Q: What does DFT (r2SCAN) give for Hf3ZrCo2 (Fmm2)?
A: The E above hull is 84 meV/atom, the cohesive energy Ec is 5.90 eV atom⁻¹, the DOS at EF is 0.70 per eV per atom, the unenhanced Sommerfeld coefficient γ is 9.96 mJ/(mol K²), the crystal density is 11.39 g/cc and the heat of formation with spin-orbit effects included is -0.206 eV atom⁻¹.

Experimentally, CdTe (P63mc) has a density of 5.9 g/cm³ (wurtzite, 300 K). Experimentally, CdTe (F-43m) has a volume of 34.01 Å³/atom (diffraction), a bulk modulus of 42.4 GPa and a heat capacity of 50.64 J/(mol K) (300 K, handbook value).
Q: What does r2SCAN+rVV10 give for hexagonal CdTe?
A: The average atomic volume at 300 K is 34.82 Å³/atom, the density at 300 K is 5.72 g/cc, the static bulk modulus is 42 GPa, the 0 K bulk modulus is 42 GPa, the 300 K bulk modulus is 42 GPa and the Cp at 300 K is 48.8 J/(mol K).

Task: estimate the DFT (r2SCAN) result for Ag5 La6 Ru1 (Cmmm).
Answer: E above hull 34 meV/atom, cohesive energy Ec 3.95 eV atom⁻¹, DOS at EF 0.92 per eV per atom, unenhanced Sommerfeld coefficient γ 25.9 mJ/(mol K²) and crystal density 7.64 g/cc

Q: What does r2SCAN+rVV10 give for a-(SiO₂)₀.₆₃₉(B₂O₃)₀.₂₃₁(P₂O₅)₀.₁₂₉ (remark: a learned potential made the glass)?
A: The S_vib(300 K) is 1.70 k_B per atom and the vibrational zero-point energy is 113 meV/atom.

Task: estimate the PBEsol+DMFT result for Au2 Pt1 Ti1 (Cmcm).
Answer: linear specific heat coefficient γ 8.692 mJ/(mol K²)

Task: estimate the DFT (r2SCAN) result for Ag3 Y7 (P6₃mc).
Answer: E above hull 44 meV/atom, cohesive energy Ec 3.90 eV atom⁻¹, DOS at EF 0.85 per eV per atom, unenhanced Sommerfeld coefficient γ 20.1 mJ/(mol K²) and crystal density 5.46 g/cc

Q: What does DFT (r2SCAN) give for Fe6 Ga1 Mn1 (P6̄m2)?
A: The E above hull is 118 meV/atom, the cohesive energy Ec is 4.21 eV atom⁻¹, the DOS at EF is 0.67 per eV per atom, the unenhanced Sommerfeld coefficient γ is 12.72 mJ/(mol K²) and the crystal density is 7.87 g/cc.

Task: estimate the DFT (r2SCAN) result for Ir2 Sc5 Sn4 (Pbam).
Answer: E above hull 8 meV/atom, cohesive energy Ec 5.12 eV atom⁻¹, DOS at EF 0.42 per eV per atom, unenhanced Sommerfeld coefficient γ 10.9 mJ/(mol K²), crystal density 7.98 g/cc and heat of formation with spin-orbit effects included -0.804 eV atom⁻¹